r²SCAN gives CeMgPt (P-62m, no. 189) a PDOS(EF) of cerium 5d orbitals per eV per atom of Ce of 1.25, a PDOS(EF) of cerium 4f orbitals per eV per atom of Ce of 1.33 and a PDOS(EF) of platinum 5d orbitals per eV per atom of Pt of 0.14.
r²SCAN+rVV10 gives SrAg2SnSe2S2 (C2, no. 5) a strontium electric field gradient (Vzz) of -1.75 ×10²¹ V/m², a η of the EFG at Sr of 0.43, a Sr NQCC (absolute value) of 12.9 MHz, a highest nuclear quadrupole resonance frequency of strontium of 2.12 MHz, a tin electric field gradient (Vzz) of -1.86 ×10²¹ V/m² and a η of the EFG at Sn of 0.18.
HSE gives C14H12Cl2O2 (P-1, no. 2) a calculated bandgap of 2.69 eV.
r²SCAN gives BaCaFeN2 (C2/m, no. 12) a largest atomic magnetic moment of 2.49 μB, a saturation magnetic polarisation Js of 0.00 T and an energy advantage of parallel spin alignment over the best alternative arrangement of -344 meV per magnetic atom.
r²SCAN+rVV10 gives HgAlCl4 (P-1, no. 2) an electron effective mass of 1.80 m₀.
r²SCAN with HSE06 band edges predicts that a substitutional Cd impurity at the Cu site in enargite-type copper thiophosphate (Wyckoff site 2a, x = 0, y = 0.15, z = 0) has a N_unpaired (q = +1) of 0.00 and a N_unpaired (q = 0) of 1.
r²SCAN gives Mg2RhAl4Ge2 (I4/mmm) a DOS at EF of 0.14 per eV per atom.
r²SCAN+U predicts that BiCrTeO6 (P-31c) (at 300 K) has a κph of 6.4 W/m·K, a κL (isotopically pure) of 6.5 W/m·K, a phonon thermal conductivity for a grain size of 100 nm of 4.7 W/m·K, a phonon thermal diffusivity of 2.7 mm²/s, a constant-volume volumetric heat capacity ρc_v of 2.41 MJ/(m³ K) and a heat-capacity-weighted anharmonic linewidth (% of frequency) of 1.1.
r²SCAN+rVV10 shifted to the HSE06 gap predicts that Tl4Tb3TmS8 (R-3m, no. 166) (remark: 4f levels left out) has a calculated offset of the absorption onset above the band gap of 1.22 eV, a lowest photon energy with direct absorption coefficient α_dir ≥ 10 μm⁻¹ of 3.72 eV, an optical absorption coefficient for vertical transitions at a wavelength of 589 nm of 0.00 per μm and an ideal solar conversion efficiency of a 0.5 micron thick PV cell without phonon-assisted absorption of 1.7 %.
r²SCAN gives Zr2AgGa2 (P4/mbm, no. 127) a reflectance at 450 nm of 50 %, a reflectance at 550 nm of 49 %, a reflectance at 633 nm of 51 % and a reflectance at 650 nm of 52 %.
HSE06 + spin-orbit coupling gives valence-band holes in CuAlCOCl4 (P-1, no. 2) (remark: The holes are so heavy that they may hop rather than move in bands, which the calculation assumes) a thermopower at 300 K for a doping level of 1e+18 cm⁻³ of 761 uV/K, a thermopower at 300 K for a doping level of 1e+19 cm⁻³ of 563 uV/K, a thermopower at 300 K for a doping level of 1e+20 cm⁻³ of 364 uV/K and a thermopower at 300 K for a doping level of 1e+21 cm⁻³ of 161 uV/K.
r²SCAN predicts that LiPdF5 (C2/c, no. 15) has a ΔE(VB1–VB2) of 0.00 eV.
r²SCAN with HSE06 band edges predicts that the NiSi/Si(110) interface, with interfacial Se (remark: this method failed its lab check) has an Ec − EF at the interface of 0.34 eV and an EF − Ev at the interface of 0.78 eV.
r²SCAN+rVV10 predicts that C5H5NO4S (P212121) has a ΔEf of -0.54 eV per atom.
r²SCAN gives La3IrGa (P-1, no. 2) an elastic constant C24 of -0.4 GPa, an elastic constant C25 of -4.6 GPa, an elastic constant C26 of 4.2 GPa, an elastic constant C34 of -1.2 GPa, an elastic constant C35 of -3.1 GPa and an elastic constant C36 of 2.9 GPa.
GGA-PBEsol predicts that AuCu3Sn4 (P-3m1, no. 164) (ε = +1% along [11-20], all other strain components zero) has an electronic density of states near the Fermi level (within about 0.2 eV) of 0.328 states/eV per atom, a strain energy of 0.561 meV atom⁻¹ and a uniaxial stress σ (positive in tension) of 1.164 GPa.
HSE gives Ti6Al2As (P-62m, no. 189) (in the Ti6Ga2As lattice) an electronic density of states near the Fermi level (within about 0.2 eV) of 0.603 states/eV per atom.
r²SCAN+rVV10 predicts that C15H17ClCuN2O2 (P-1) has an atomic volume of 9.2 Å3/atom.
r²SCAN predicts that the (011) surface of Zr3AlN (Cmcm, no. 63) has a work function Φ of 3.63 eV.
r²SCAN gives La2RuC4 (Ibam, no. 72) a Bader partial charge averaged over La sites of 1.74 e, a Bader partial charge averaged over Ru sites of 0.31 e and a Bader partial charge averaged over C sites of -0.95 e.
r²SCAN predicts that ScPd5Ga (P4/mmm, no. 123) has a volume-normalised absorption cross-section of a small spherical particle in water over 400–700 nm of 11 μm²/μm³ and a volume-normalised absorption cross-section of a small spherical particle in water over 700–1350 nm of 5.8 μm²/μm³.
r²SCAN with HSE06 band edges predicts that a substitutional Si impurity at the Hf site in baddeleyite-type hafnium oxide (remark: further charges may be stable) has a N_unpaired (q = +4) of 0.00, a N_unpaired (q = +2) of 0.00, a N_unpaired (q = +1) of 1, a N_unpaired (q = 0) of 0.00 and a N_unpaired (q = -1) of 1.
r²SCAN predicts that VMo7 (R-3m, no. 166) has an ε2 at 3 eV excluding the intraband (Drude) term of 24 and an ε2 at 5 eV excluding the intraband (Drude) term of 18.
B1WC gives hafnium pentatelluride (Cmcm, no. 63) a calculated minimum direct band gap of 0.303 eV. As measured, it has a band gap of 0.01 eV (single crystal, 4.2 K, magneto-infrared Landau level spectroscopy).
r²SCAN with HSE06's shift predicts that As35Sb12Te53 glass (remark: a learned potential made the glass) has a refractive index at a wavelength of 1550 nm of 4.580.
r²SCAN predicts that Ti3V3Ge5 (C2/m, no. 12) has a DOS at EF of 0.43 per eV per atom.
r²SCAN gives Sr3Ir7Ga2 (R-3m) (remark: metallic, and in good metals electrons carry most of the heat) a Pugh ratio (K/G) of 2.41, a longitudinal acoustic velocity of 4.40 km s⁻¹, a shear wave velocity of 2.28 km s⁻¹, an average sound speed v_avg of 2.55 km s⁻¹, a θD of 288 K and a κ_min of 0.72 W/m·K.
r²SCAN + spin-orbit coupling gives PdSe6Br2 (P-1, no. 2) (remark: The undoped crystal's own electrons and holes change the coefficient by 10 μV/K or more up to 10¹⁹ per cm³ at 900 K, and the second set's often at heavier doping and lower temperature too. Those values hang on the gap, and on giving electrons and holes the same relaxation time. r2SCAN usually makes a gap too narrow. HSE06 gives these bands a gap of 1.60 eV) a 600 K thermoelectric power (TEP) without doping of -212 uV/K and a 900 K thermoelectric power (TEP) without doping of -162 uV/K.
r²SCAN predicts that La6ZnIn2 (P-62m, no. 189) has a logarithmic volume derivative of the magnetic moment of 1.86 and a B of 34.5 GPa.
r²SCAN predicts that KBeCl2F (Pnma, no. 62) has an atomic volume of 24.7 Å3/atom.
r²SCAN predicts that CaSe3 (Aea2, no. 41) has a ΔEf of -1.04 eV per atom.
r²SCAN predicts that α-quartz germanium dioxide (uniaxially strained by -1.6% along [1-100]) (remark: without LO-TO splitting) has a highest-frequency Γ mode without LO–TO splitting of 944 1/cm. When unstrained GeO2 (P3121) is measured, the highest zone-centre phonon is 960 cm⁻¹ (Raman).